Calculated properties

Within DFT (PBEsol), stishovite (silica) is found to have a lowest optical phonon at the zone centre (negative if imaginary) of 216.7 cm⁻¹, a mean lattice thermal conductivity at 300 K of 82.85 W/(m K), a lattice thermal conductivity across the c axis at 300 K of 64.80 W/(m K), a lattice thermal conductivity along the c axis at 300 K of 119.0 W/(m K) and a mean lattice thermal conductivity at 300 K with a single isotope of each element of 84.71 W/(m K). In experiments on it, the thermal conductivity is 80 W/(m K) (single crystal, 295 K, time-domain thermoreflectance).
The neutral v_Ru defect in RuRhAl2 in P4/mmm (32-atom cell, from the pure elements) was studied in MACE-MPA-0 (machine-learned potential), where its formation energy equals 1.81 eV.
The (110) surface plane of alpha-PbO2-type magnesium hydride was studied in r2SCAN meta-GGA, where its surface energy equals 0.65 J/m2.
YbZnF4 in I4_1/a was studied in r2SCAN meta-GGA (remark: the magnetic order is undecided), where its largest atomic moment equals 0.20 μB, its magnetisation equals 0.03 T and its lead of parallel spins over the best other order equals 0.0 meV per magnetic atom.
Within r2SCAN meta-GGA, Ca2LaP2 in I4mm is found to have a calculated band gap of 0.00 eV.
CuTeCl in C2 was studied in r2SCAN+rVV10, where its volume equals 27.1 Å³/atom.
Within DFT-LDA, half-Heusler TiNiSi (+2.4% uniaxial strain along [001], other dimensions held) is found to have a hole mass (harmonic mean over directions) of 1.115 m_e and an energy relative to the unstrained cell of 6.821 meV/atom.
Within time-dependent LDA, Cs2NaLaI6 in Fm-3m is found to have a main peak of electron energy loss by TDDFT of 17.0 eV.
B2AsP in P-4m2 was studied in HSE06 hybrid DFT, where its calculated least direct gap equals 1.71 eV.
LiNi3 in P6_3/mmc was studied in r2SCAN meta-GGA, where its net magnetic moment equals 0.45 μB/atom.
Within DFT (PBE), marcasite iron disulfide is found to have a shear modulus of 126.4 GPa and a Young's modulus of 296 GPa. Measurements on FeS2 (pyrite, Pa-3) find a shear modulus of 132.5 GPa (isotropic polycrystalline average) and a Young's modulus of 286.8 GPa (298 K, average value).
Within DFT (PBEsol), RhMg in Pm-3m (on the lattice of RhAl) is found to have an electron-phonon coupling constant λ of 0.156 and an electrons' mean free path at 300 K of 20.93 nm.
rhombohedral bismuth ferrite in R3c was studied in r2SCAN, at 0 K, by one route, where its spontaneous polarisation equals 107.5 μC/cm². In experiments on it, the spontaneous polarisation is 100 μC/cm².
Within r2SCAN+rVV10, AgTaF9 in P1 is found to have a formation energy of -2.27 eV/atom.
NiFeO(AsO4) in Pnma was studied in r2SCAN+U, where its largest altermagnetic splitting equals 0.18 eV, its mean altermagnetic splitting equals 0.019 eV and its lead of the best altermagnetic order over the best other equals 8.5 meV per magnetic atom.
tetrapalladium sulfide (Pd4S) in P-42_1c was studied in r2SCAN meta-GGA (remark: doubtful: it includes the strain energy of another functional's geometry), where its formation energy equals -0.23 eV/atom. When it is measured, the formation enthalpy is -68 kJ/mol, or -0.14 eV/atom (298 K, thermochemical tables).